Simulation summary

Ba3Zn2Al4 (C2/m, monoclinic)
functional: r²SCAN
bulk modulus: 36 GPa

SnBr2 (P63/m)
functional: r2SCAN+rVV10
bulk modulus: 16 GPa

cesium peroxide (Immm, orthorhombic)
functional: r2SCAN+rVV10
bulk modulus: 29 GPa

NiCuPb2 (P-3m1, trigonal)
functional: GGA-PBEsol
bulk modulus: 88 GPa

MgMn5O8 (I-4m2, tetragonal)
functional: r2SCAN+U
bulk modulus: 143 GPa

Mn4Fe3CoAl4 (I4mm)
functional: GGA-PBEsol
bulk modulus: 192 GPa

Ca2Hf7O16 (R-3, rhombohedral)
functional: r²SCAN
bulk modulus: 195 GPa

SrMnOS (Cmc21, orthorhombic)
functional: r²SCAN
bulk modulus: 64 GPa

cubic sodium chlorate
functional: r2SCAN+D4
bulk modulus: 32 GPa
lab value: bulk modulus = 26 GPa (single crystal, 298 K, from single-crystal elastic constants)

ScNiRhZn (F-43m)
functional: r²SCAN
bulk modulus: 153 GPa

TiTa4N5 (I4/m, tetragonal)
functional: r²SCAN
bulk modulus: 334 GPa

VW4B3 (I4/mcm, tetragonal)
functional: r²SCAN
bulk modulus: 341 GPa

LaNi2Ga (P63/mmc)
functional: GGA-PBEsol
bulk modulus: 93 GPa

Y6Ir5Au (Immm)
functional: r²SCAN
bulk modulus: 131 GPa

magnesium gallium selenide (I-4, tetragonal)
functional: r2SCAN+rVV10
bulk modulus: 40 GPa

lutetium nickel borocarbide (I4/mmm, tetragonal)
functional: revPBE
bulk modulus: 181 GPa

holmium orthovanadate (I41/a, tetragonal)
functional: r²SCAN
bulk modulus: 164 GPa
lab value: bulk modulus = 160 GPa (powder, high-pressure XRD in argon)

OsGaTl (I4mm)
functional: GGA-PBEsol
bulk modulus: 110 GPa

Mo4Rh5Zn (P4/mmm, tetragonal)
functional: r²SCAN
bulk modulus: 265 GPa

TcFe2B (Cmcm, orthorhombic)
functional: r²SCAN
bulk modulus: 241 GPa

Mg3GaN (Pm-3m, cubic)
functional: GGA-PBEsol
bulk modulus: 77 GPa

TiSn2O6 (P-31m, trigonal), lattice fixed to that of ZrSn2O6
functional: r²SCAN
bulk modulus: 147 GPa

Sn6SiS8 (F-43m)
functional: rVV10
bulk modulus: 14 GPa

Cr2TiV2O10 (Pc, monoclinic)
functional: r2SCAN+U
bulk modulus: 188 GPa